Calculated properties

Formula	Space group	Case	Method	Remark	ε(0)	measured
orthorhombic ScNbN2O	Cmmm, orthorhombic	+2% uniaxial strain along [010], other dimensions held	PBE	-	39.0	-
monoclinic YAl2InN4	P2/m, monoclinic	-	PBEsol	-	32.8	-
wurtzite beryllium monosulfide	-	at 10 GPa	PBEsol	-	6.9	-
beta-Zr2N2S	-	-	r²SCAN	-	21.7	-
NaLiClBr	R3m	-2.25% uniaxial strain along [0001]	PBE	-	12.2	-
hexagonal lithium iodide	-	-	r²SCAN	-	4.9	LiI (Fm-3m): static permittivity = 16.85
tetragonal LiScO2 (lithium scandium oxide)	I4_1/amd, tetragonal	-	r²SCAN	-	23.1	-
orthorhombic Na2SiS3	Cmc2_1, orthorhombic	-	r²SCAN	-	6.3	-
orthorhombic TaO2F (tantalum dioxide fluoride)	Pmma, orthorhombic	-	HSE06	-	32.8	TaO2F (alloy, Pm-3m): static permittivity = 60 (film, impedance analyser)
antifluorite disodium telluride	-	+2.4% uniaxial strain along [111], other dimensions held	PW91	-	8.1	-
orthorhombic GaOBr (gallium oxide bromide)	Pmmn, orthorhombic	-	r2SCAN+rVV10	-	11.2	-
rhombohedral ordered AlP0.5As0.5	R3m, rhombohedral	+0.5% biaxial strain in the (0001) plane	PBEsol	-	11.1	-
orthorhombic NaAl5Ti2O12	Pbam, orthorhombic	-	r²SCAN	-	18.9	-
trigonal Na3Sc(BO3)2	P-3, trigonal	-	r²SCAN	-	8.9	-
α-CsCl	Pm-3m	-	PBE	-	10.3	static permittivity = 7.2 (table mostly at 300 K)
tetragonal ordered Sc0.5Al0.5N	P-4m2, tetragonal	-	PBEsol	-	11.0	-
γ-trisilicon tetranitride	-	+0.5% biaxial strain in the (001) plane	PBE	-	12.9	unstrained Si3N4 (amorphous): static permittivity = 7.5
CuAu-ordered AlGaAs2	P-4m2	-	PBE	doubtful	14.2	-
trigonal CsRb2I3	P-3m1, trigonal	-	PBEsol	-	8.2	-
cubic ordered Rb0.75K0.25H	Pm-3m, cubic	-	PBEsol	-	9.0	-
vaterite calcium carbonate (Ama2 model)	-	at 5 GPa	PBE	-	8.2	CaCO3 (calcite, R-3c) at ambient pressure: static permittivity = 8 (typical rounded value, at MHz to GHz)
rhombohedral CdZrO3 (cadmium zirconate)	R32, rhombohedral	-	PBEsol	-	21.6	-
Rb2ClBr	P4/mmm	-	PBE	-	9.6	-
corundum-type In2O3	R-3c	+2.4% biaxial strain in the (0001) plane	PBE	doubtful	15.6	-